DFT results

C6Al2Cl10N2S4 (P-1, triclinic) by r2SCAN+D3(BJ) → lattice constant a 6.998 Å, lattice parameter b 7.171 Å, unit cell dimension c 11.40 Å, ρ 2.017 g/cm3, ⟨d_NN⟩ 1.762 Å [experimental value: a = 7.202, b = 7.229, c = 11.284 Å (293 K, X-ray diffraction, on the paper's own axes)]
Ba3LaIrO6 (R-3c, rhombohedral), 300 K by DFT-r2SCAN → cubic anharmonic force as a percentage of the harmonic force at classical thermal displacements 17, percent of heat-carrying phonon scattering due to four-phonon processes 4, percentage contribution of tunneling to thermal conductivity 9
B2 RuAl, -0.75% (110) biaxial strain by DFT (LDA) → density of electronic states g(E) within roughly 0.2 eV on either side of the Fermi level 0.746 states/eV per atom, mean Fermi speed 5.858 10⁵ m/s, strain energy 2.167 meV per atom, mean in-plane stress σ_∥ (positive = tensile) -3.454 GPa
Nb3O5 (Cc), (112) surface, ending in 5 O over 6 Nb, from the bulk band edges by DFT-r2SCAN → surface ionization potential 4.24 eV
wurtzite CdSe, +1% (10-10) biaxial strain by vdW-DF → theoretical band gap 0.48 eV [experimental value: unstrained CdSe (wurtzite, P63mc): band gap = 1.73 eV]
Be2SnGeP4 (I-4, tetragonal), Li substitutional on Be (LiBe), 2c site at fractional coordinates (0, 0.5, 0.25), growth optimized for forming this defect by r2SCAN with HSE06 band edges → E_form (E_F at midgap) 0.77 eV
CeCoCr2O8 (Cm, monoclinic) by r2SCAN+U → Ce 5d PDOS per atom integrated over occupied states 1.0, occupied Ce 5d band centre relative to the VBM -5.06 eV, Ce 4f PDOS per atom integrated over occupied states 1.2, occupied Ce 4f band centre relative to the VBM -0.28 eV, Co 3d PDOS per atom integrated over occupied states 7.1, occupied Co 3d band centre relative to the VBM -3.86 eV
amorphous Si15Se85 by r2SCAN+D3 (remark: a learned potential made the glass) → formation energy -0.129 eV atom⁻¹
Ba2Mg12Ga7 (P-3, trigonal) by DFT-r2SCAN → free-carrier plasma frequency 3.06 eV, Fermi-surface rms average of v_F 4.24 ×10⁵ m/s, resistivity–mean free path product (ρλ) 24.2 ×10⁻¹⁶ Ω m², ω_p,min 2.49 eV, largest principal plasma frequency 3.97 eV, ρλ along the most favorable axis 15.2 ×10⁻¹⁶ Ω m²
Zr7Co3 (P63mc, hexagonal) by DFT-r2SCAN → ΔE_f -0.16 eV atom⁻¹
Cs3NaNp2Te6 (C2/m, monoclinic) by r2SCAN+rVV10 → largest spin magnetic moment in an atom-centered sphere 3.29 Bohr magnetons
glassy (ZrO2)0.561(Sc2O3)0.134(HfO2)0.22(Al2O3)0.085 by r2SCAN+rVV10 (remark: a learned potential made the glass; this method failed its lab check; its conductivities tend to be low) → Allen-Feldman thermal conductivity at 600 K 1.16 W/(m·K)
Li5AlSi2O8 (C2) by DFT-r2SCAN → EFG V_zz (Al) 1.16 ×10²¹ V/m², quadrupole asymmetry parameter for aluminum 0.22, magnitude of C_Q(Al) 4.11 MHz, highest NQR transition frequency for Al 1.22 MHz, EFG V_zz (Si) -3.76 ×10²¹ V/m², quadrupole asymmetry parameter for silicon 0.63
Cl (Cmce, orthorhombic), pressurized to 4 GPa by r2SCAN+D3(BJ) → lowest zone-center optical phonon frequency (negative if imaginary) 66.91 cm^-1
MgO (Fm-3m), +1.5% uniaxial strain along [111] by DFT-r2SCAN → lowest zone-center optical phonon frequency (negative if imaginary) 395.9 cm^-1
BaPt2Ge2 (C2/m, monoclinic) by DFT-r2SCAN → free-carrier plasma frequency 3.00 eV, Fermi-surface rms average of v_F 5.04 ×10⁵ m/s, resistivity–mean free path product (ρλ) 29.8 ×10⁻¹⁶ Ω m², ω_p,min 2.81 eV, largest principal plasma frequency 3.11 eV, ρλ along the most favorable axis 26.6 ×10⁻¹⁶ Ω m²
Sc3NiCu2 (Cmmm, orthorhombic), pressurized to 6 GPa by DFT-r2SCAN → volume per atom 15.6 Å^3/atom
tetragonal BiOCl (P4/nmm), S on Cl's site by r2SCAN+rVV10 with HSE06 band edges (remark: further charges may be stable) → (1+/1-) defect level above the top of the valence band 1.32 eV, (1+/1-) defect level below the bottom of the conduction band 2.25 eV
Os3RuSe8 (R-3, rhombohedral) by DFT-HSE06 → theoretical band gap 0.70 eV
D019 Ni3In, Al substitutional on In (AlIn), on 1 of 6 sublattice sites by DFT-r2SCAN → density of electronic states g(E) within roughly 0.4 eV on either side of the Fermi level 0.827 states/eV per atom, DOS spin polarization near E_F -42.57 %, max. atomic spin moment m_s 0.313 Bohr magnetons
CdS (R3m, rhombohedral) by r2SCAN+rVV10 → m* of holes parallel to the (001) plane 1.1 m0, effective mass of holes in the c direction 1.5 m0 [experimental value: CdS (P63mc): hole mass = 0.7 m_e (in the basal plane); CdS (wurtzite, P63mc): hole mass = 0.81 m_e (along c, B valence band)]
YTaO4 (Cmc21, orthorhombic) by HSE06+BSE → lowest direct exciton binding energy 0.489 eV, photon energy of the first optically allowed exciton resonance 4.828 eV, refractive index at λ = 589 nm from the Bethe–Salpeter equation 2.210
Ca2(OH)2BrCl (P3m1, trigonal) by r2SCAN with spin–orbit coupling → spin splitting of the valence band 0.00 meV, CB spin splitting 0.00 meV
Ba2LaAg5Se6 (C2/m, monoclinic) by HSE06 with spin–orbit coupling → undoped electrical conductivity over relaxation time at 900 K 3.1e-05 ×10¹⁸ per Ω m s
Ti3NbZn2 (P4/mmm) by DFT-r2SCAN → titanium 3d density of states at the Fermi energy per eV per titanium atom 0.81, niobium 4d density of states at the Fermi energy per eV per niobium atom 0.50, zinc 3d density of states at the Fermi energy per eV per zinc atom 0.011
CaEu2SbO6 (P21/c, monoclinic) by DFT-HSE06 → theoretical band gap 0.00 eV
SrSnI4 (C2/m, monoclinic) by r2SCAN+rVV10 → mean Sr Bader volume 20.3 Å3, mean Sn Bader volume 25.5 Å3, mean I Bader volume 52.5 Å3
Ca4Pt3Ag (R-3m, rhombohedral) by DFT-r2SCAN → density of electronic states g(E) within roughly 0.4 eV on either side of the Fermi level 0.303 states/eV per atom
Cd2Zn3S2Te3 (R3m, rhombohedral), pressurized to 1.5 GPa by DFT-HSE06 → lattice constant a 4.222 Å, unit cell dimension c 52.09 Å, ρ 5.377 g/cm3, ⟨d_NN⟩ 2.539 Å, shortest Zn nearest-neighbour distance 2.322 Å, maximum first-shell Zn–neighbour separation r_max 2.624 Å
Tl3CuTeSe (I213, cubic) by HSE06+D3 → net spin moment 0.00 Bohr magnetons per atom
La4Bi2S9 (Pnma, orthorhombic) by r2SCAN+rVV10 → theoretical lowest direct bandgap 1.26 eV, theoretical E_gap with SO coupling 1.23 eV
TlGaF4 (C2/c, monoclinic) by r2SCAN with spin–orbit coupling → spin splitting of the valence band 0.00 meV, spin-splitting parameter α of the valence band 0.00 eV Å, CB spin splitting 0.00 meV, spin-splitting coefficient α_CB 0.00 eV Å